compound & symmetry & system & method & remark & volume per atom [Å³/atom] & lab value \\
\hline
Ba4Al6O12Te & I-43m & - & HSE06 & - & 19.2 & - \\
ordered CaSe0.5Te0.5 & P-6m2 & - & PET-OMAD-S (machine-learned potential) & - & 34.9 & - \\
silver cadmium aluminum selenide AgCd2AlSe4 & I-42m & - & PET-OMAD-S (machine-learned potential) & - & 26.1 & - \\
C32H30O8S2 & P-1 & at 2 gigapascals & HSE06+D3(BJ) & - & 8.6 & C32H30O8S2 (P-1) at ambient pressure: volume 9.78 Å³/atom (100 K, diffraction) \\
vanadium molybdenum silicide VMoSi2 & Pmm2 & - & r2SCAN+rVV10 & - & 13.8 & - \\
TaNi7 intermetallic & Fm-3m & - & SevenNet-0 (machine-learned potential) & - & 11.7 & - \\
C4N6 & Cmce & - & r2SCAN+D3(BJ) & - & 13.6 & volume 14.21 Å³/atom (150 K, diffraction) \\
Mn2B (dimanganese boride) & I4/mcm & - & HSE06 & - & 8.3 & volume 9.29 Å³/atom (diffraction) \\
ordered Ga0.5Al1.5Te3 & P1 & - & r2SCAN+rVV10 & - & 31.7 & - \\
VCa2AsO7 & Cm & -0.5% strain applied along the [100] axis & PET-MAD-S 1.6 (machine-learned potential) & - & 14.5 & - \\
cesium bismuth molybdenum selenide CsBiMoSe5 & P1 & - & r2SCAN & - & 33.1 & - \\
RuBr2F & Immm & - & r2SCAN+rVV10 & - & 21.6 & - \\
strontium magnesium bismuth antimonide SrMg2BiSb & Cmcm & - & r2SCAN & - & 30.3 & - \\
FrCl4F & C2/m & - & r2SCAN+rVV10 & - & 33.1 & - \\
C16H12F4N2 & P2_1/c & - & r2SCAN+rVV10 & - & 9.5 & - \\
SrPd4Ga6 & P-6m2 & - & r2SCAN & - & 17.4 & - \\
MgTi2Au intermetallic & P4_2/mmc & - & r2SCAN & - & 17.1 & - \\
Ti2Ag3 intermetallic & Cmcm & - & EAM (force field) & - & 17.6 & - \\
Mo2SnS2Se4 & P3m1 & - & r2SCAN+rVV10 & - & 21.9 & - \\
MgMnHfSe4 & Imma & - & r2SCAN & - & 24.6 & - \\
MgTa6C3S6 & C2/m & - & r2SCAN & - & 15.9 & - \\
Ta2SnS2Se4 & P3m1 & - & r2SCAN+D3(BJ) & - & 23.0 & - \\
ThPo2 & P-3m1 & - & r2SCAN+U+rVV10 & - & 42.1 & - \\
Sc6In2B & Fm-3m & - & r2SCAN & - & 21.7 & - \\
Mg2RuIn intermetallic & P6_3/mmc & - & r2SCAN & - & 19.3 & - \\
erbium ruthenium silicide Er3Ru4Si12 & Cmce & - & r2SCAN & - & 15.8 & - \\
Fe3Co2Rh3 & Cmmm & - & r2SCAN & - & 12.8 & - \\
lithium copper tungsten oxide Li2CuW2O8 & P-1 & - & r2SCAN+U & - & 10.7 & volume 10.64 Å³/atom (diffraction) \\
Ba2LaRuO6 & R-3 & - & PBEsol & - & 15.4 & Ba2LaRuO6 (P-1): volume 15.59 Å³/atom (diffraction) \\
Al2In4PSb5 & P3m1 & (0001) plane strained biaxially by +3% & PBEsol & - & 32.5 & - \\
L10 FePt & P4/mmm & - & MEAM (force field) & not the ground state & 13.3 & volume 13.70 Å³/atom (diffraction) \\
Hf3Si2 & P4/mbm & - & HSE06 & - & 18.1 & - \\